Calculated properties

| Crystal | Space group | Theory | Volume per atom [A^3/atom] | experiment |
|---|---|---|---|---|
| Y$_2$(O$_2$)$_3$ | R$\bar{3}$c | r2SCAN+rVV10 | 11 | - |
| Nb$_3$Si | I$\bar{4}$ | r2SCAN | 17 | Nb3Si (Pm-3m): volume = 18.79 Å³/atom (diffraction) |
| PdPtHfS$_6$ | Cm | optB86b-vdW | 20 | - |
| WOI$_3$ | Immm | r2SCAN+rVV10 | 30 | - |